Simulation summary

In experiments on MnNiSb (F-43m), the volume is 17.23 Å³/atom (diffraction). PBE predicts that half-Heusler MnNiSb [F-43m] has an atomic volume of 17.2 Å3/atom. r²SCAN gives AuMo2N3 [P-6m2] an atomic volume of 11.3 Å3/atom. r²SCAN gives LaRhSi3 [I4mm] a L* (CIELAB colour) of 77, an a* value of 1, a yellowness (b*) of 2 and a C* (CIELAB color) of 2. r2SCAN+rVV10 gives C8H13ClN4O3 [C2] an energy above the convex hull of 147 meV atom⁻¹, a cohesive energy of 4.59 eV per atom and a density ρ of 1.60 g/cm^3. PET-OMat-S (machine-learned potential) predicts that hexagonal Ga$_{2}$HfPt$_{4}$Y [P-6m2] (remark: without LO-TO splitting) has a highest optical phonon frequency at Γ of 205 cm⁻¹. r²SCAN gives Ag5SiS4 [Pmmn] a density of states at the Fermi level of 0.23 per eV per atom. r²SCAN predicts that orthorhombic Ge$_{3}$Li$_{4}$ [Immm] has a formation enthalpy of -0.29 eV per atom. r²SCAN predicts that Ni3Te2 [Ibam] has a mean Ni Bader volume of 12.3 Å^3 and a mean Te Bader volume of 22.7 Å^3.